At the HSE06@PBE level, ordered NaCl0.6I0.4 (space group C2/m, #12) shows a theoretical E_gap of 4.37 eV.
According to r²SCAN+rVV10, Na2Pb2S3 (space group C2/c, #15) has a theoretical E_gap of 1.63 eV.
According to mBJ, wurtzite beryllia has a theoretical E_gap of 9.60 eV. In the lab, it shows a band gap of 10.6 eV (wurtzite).
At the HSE06+D3 level, NaZrCl4 (space group P2/m, #10) shows a theoretical E_gap of 1.58 eV.
According to r2SCAN, MgAuGa (space group Pnma, #62) has a theoretical E_gap of 0.00 eV.
At the HSE06 with spin-orbit coupling level, Rb2Cu2TiSe4 (space group C222, #21) shows a theoretical E_gap of 2.19 eV.
At the r2SCAN level, SrRh2As2 (space group I4/mmm, #139) shows a theoretical E_gap of 0.00 eV.
According to PBE, CeCoB4 (space group Cmmm, #65) has a theoretical E_gap of 0.00 eV.
According to HSE06, BiPO4 (space group I41/amd) has a theoretical E_gap of 5.93 eV. As measured, BiPO4 (phase not stated) has a band gap of 4.2 eV (approximate value).
At the HSE06 level, SrIrP (space group P213, #198) shows a theoretical E_gap of 0.00 eV.
At the PBEsol level, Ti2Mo9Cu (space group C2/m, #12) shows a theoretical E_gap of 0.00 eV.
At the PBEsol level, wurtzite magnesium sulphide (space group P63mc, #186) shows a theoretical E_gap of 3.31 eV.
According to WC, ordered PbS0.8Se0.2 (space group I4/mmm, #139) (under 1.5 GPa pressure) has a theoretical E_gap of 0.00 eV.
At the B3LYP level, YScAlN3 (space group P3m1) shows a theoretical E_gap of 1.83 eV.
At the PBE0 level, HgZn2Se2Te (space group P3m1, #156) shows a theoretical E_gap of 1.63 eV.
At the r²SCAN+rVV10 level, rocksalt zirconium mononitride shows a theoretical E_gap of 0.00 eV. Experiment gives it a band gap of 0 eV (NaCl type, a metal, no gap).
According to r²SCAN+D4, SiHBr (space group P21/m, #11) has a theoretical E_gap of 2.27 eV.
According to HSE06+D3, Pt6S5Br2 (space group I-4m2, #119) has a theoretical E_gap of 1.81 eV.
According to HSE06, zirconium(II) iodide (space group R3m, #160) has a theoretical E_gap of 0.91 eV. In experiments on ZrI2 (α (β-MoTe2 type), P21/m), the band gap is 0.1 eV (approximate, electrical).
According to HSE06, CsTaB6O12 (space group R-3c, #167) has a theoretical E_gap of 6.46 eV.
At the LDA level, PtSe (space group F-43m) shows a theoretical E_gap of 0.00 eV.
At the PBEsol level, ThIn (space group Fd-3m, #227) shows a theoretical E_gap of 0.00 eV.
At the HSE06 level, Li4CrN3 (space group Cmce, #64) shows a theoretical E_gap of 1.96 eV.
At the HSE06 level, LaAuO2 (space group Pmmn, #59) shows a theoretical E_gap of 2.58 eV.